First-principles data

Within PET-MAD-S 1.6 (machine-learned potential), Ta₇Pt [I4/mmm, #139] (ε_[100] = -1.5%, uniaxial) (remark: without LO-TO splitting) is found to have a highest optical phonon frequency at Γ of 170 cm-1.
SnBr₂ [C2/m, #12] was studied in rVV10 (remark: without LO-TO splitting), where its highest optical phonon frequency at Γ equals 153 cm-1.
Ta₂Sn [P6₃/mmc, #194] (cell parameters taken from Ta₂Al) was studied in PET-OMat-S (machine-learned potential) (remark: without LO-TO splitting), where its highest optical phonon frequency at Γ equals 245 cm-1.
Within PBEsol, LuTaS₄ [C2/c, #15] (remark: without LO-TO splitting) is found to have a highest optical phonon frequency at Γ of 434 cm-1.
Within r²SCAN+rVV10, TlGaSSe [C2/m, #12] (remark: without LO-TO splitting) is found to have a highest optical phonon frequency at Γ of 312 cm-1.
wurtzite MgS [P63mc] was studied in r²SCAN (remark: without LO-TO splitting), where its highest optical phonon frequency at Γ equals 340 cm-1. Experimentally, MgS (Fm-3m) has a highest zone-centre phonon of 240 cm⁻¹ (infrared spectroscopy).
RbLiWO₄ [I-4, #82] was studied in r²SCAN+D3(BJ)-ATM (remark: without LO-TO splitting), where its highest optical phonon frequency at Γ equals 964 cm-1.
Within r²SCAN+U, Sr₂LaCoMnO₇ [Cm, #8] (remark: without LO-TO splitting) is found to have a highest optical phonon frequency at Γ of 614 cm-1.
Co₂Cu₂Al [I4/mmm, #139] was studied in EAM (force field) (remark: without LO-TO splitting), where its highest optical phonon frequency at Γ equals 301 cm-1.
Within MACE-MPA-0 (machine-learned potential), Mo2Co3Ag [P-6m2] (on the lattice of Mo2Co3Ni) (remark: without LO-TO splitting) is found to have a highest optical phonon frequency at Γ of 281 cm-1.
MgO [P63/mmc] was studied in r²SCAN (remark: without LO-TO splitting), where its highest optical phonon frequency at Γ equals 719 cm-1. When MgO (rocksalt, Fm-3m) is measured, the highest zone-centre phonon is 396 cm⁻¹ (single crystal, 300 K, infrared spectroscopic ellipsometry).
ordered Pt₂CdIn₀.₅Ga₀.₅ [P4/mmm, #123] was studied in PET-MAD-S 1.6 (machine-learned potential) (remark: without LO-TO splitting), where its highest optical phonon frequency at Γ equals 203 cm-1.